Ti3V3Ni16Si7 in Fmm2; r²SCAN; largest atomic moment 1.71 μB; magnetisation 0.06 T; size of the spin polarisation at Fermi level 4 %; lead of parallel spins over the best other order -42 meV per magnetic atom
FeTa2S4 in P-3m1; r²SCAN+SOC; magnetic anisotropy constant 1.30 MJ/m³
BiO2 (bismuth dioxide) in Pnna, (010) surface, top layer a half-occupied layer of Bi, then O, from the bulk band edges; r²SCAN; surface electron affinity 4.18 eV
LaScO3 in P21/m; r²SCAN; calculated smallest direct gap 4.368 eV; vs observed: LaScO3 (Pnma): band gap 6.0 eV (onset of optical conductivity)
Fm-3m Au(100)/I4/mmm Ba3In2O6(001) interface; r²SCAN+rVV10 (remark: this method failed a lab check: work of separation); work of separation 0.858 J/m²
P-4m2 InGaAs2(112) [zincblende (110)] on a Fd-3m ZnGa2O4(110) substrate; r²SCAN+rVV10 with HSE06 band edges; valence offset (film less substrate) 3.13 eV; conduction offset (film less substrate) -0.725 eV
AlCr5Se8(311) in F-43m, top layer Se (out of 3 Se), then Se, Al, 2 Cr (out of 3 Cr) and Cr, from the bulk band edges; r²SCAN; surface electron affinity 4.67 eV
2H-molybdenum disulfide, Ge-for-Mo substitution (GeMo), sublattice concentration 1/8; rVV10; substitution energy 4.82 eV
CrGeSbO6 in P42nm; r²SCAN+U; volume 10.3 Å³/atom
Rb2AcNpSe4 in P2/m; r²SCAN+rVV10; mean electron mass 0.53 m_e
La3Ir2PtZn3 in P-62m; r²SCAN; states at Fermi level with spin-orbit coupling 0.54 per eV per atom; cohesive energy with spin-orbit coupling 4.51 eV/atom
Ca6PdSi2 in P-62m; r²SCAN; states at the Fermi level per eV per atom of its element (Ca 3d) 0.46; states at the Fermi level per eV per atom of its element (Pd 4d) 0.021; states at the Fermi level per eV per atom of its element (Si 3p) 1.13